[r²SCAN] In₄PbBi₅ (No. 156): calculated density = 7.28 g/cm³, energy above the convex hull of competing phases = 32 meV/atom, cohesive energy = 2.42 eV per atom, total DOS at the Fermi energy = 0.18 per eV per atom
[GGA-PBEsol] α-Al: bulk modulus = 83 GPa [observed: bulk modulus = 76 GPa (fcc)]
[r²SCAN] AlCu (No. 187), +1% uniaxial strain along [1-100]: volume per atom = 13.3 Å^3/atom [observed: unstrained AlCu (C2/m): volume = 14.03 Å³/atom (diffraction)]
[r²SCAN] GdNiAl2 (Cmcm): elastic shear modulus = 53 GPa, Young modulus = 134 GPa
[r2SCAN+rVV10] CoMnS₂ (No. 26): maximum atomic magnetic moment μ_max = 4.05 μ_B, magnetic polarization J = 0.30 T, magnetic energy difference ΔE = E_other − EFM (lowest-energy other order) = -229.6 meV per magnetic atom
[r²SCAN] FeMoI₅ (No. 67): calculated density = 4.48 g/cm³, energy above the convex hull of competing phases = 14 meV/atom, cohesive energy = 2.75 eV per atom
[r²SCAN] Cs₂AgCuF₆ (No. 225): magnetic polarization J = 0.00 T, magnetic energy difference ΔE = E_other − EFM (lowest-energy other order) = -40.3 meV per magnetic atom
[GGA-PBE] FeCo₃Rh₄ (No. 229): calculated density = 10.13 g/cm³, energy above the convex hull of competing phases = 146 meV/atom, cohesive energy = 5.24 eV per atom, total DOS at the Fermi energy = 1.31 per eV per atom
[r²SCAN] K₅Au₄O₈F (No. 83): total magnetic moment per atom = 0.00 μB per atom
[HSE] Rb₂Mn₃SnAs₄ (No. 21): calculated minimum vertical gap between the valence and conduction bands = 0.76 eV
[PET-OMat-S (machine-learned potential)] WAlN2 (P3m1): lowest ω_opt(Γ) (< 0 if imaginary) = 171.3 cm-1
[HSE] Al₂AsSb (No. 115), +1.5% biaxial strain in the (001) plane, other dimensions held: calculated band gap = 1.30 eV
[r²SCAN] Sc₃Be₈P₈ (No. 164): r2SCAN resistivity of a square wire of width 8 nm at 300 K = 43.0 μΩ cm
[r²SCAN] MgPdAl (No. 63): r2SCAN resistivity of a square wire of width 8 nm at 300 K = 18.5 μΩ cm
[r²SCAN] NaInSe₂ (No. 166): calculated band gap = 1.49 eV
[r2SCAN with independent particles and HSE06's gap, where absorption reaches 1 per μm] Zn₃Al₄Zr₃N₁₀ (No. 160), gap: HSE06, wavelength: 589, thickness: 500 (remark: by direct transitions alone, 1.08 eV above the indirect gap): photon energy at which the absorption coefficient reaches 1 μm⁻¹ = 3.46 eV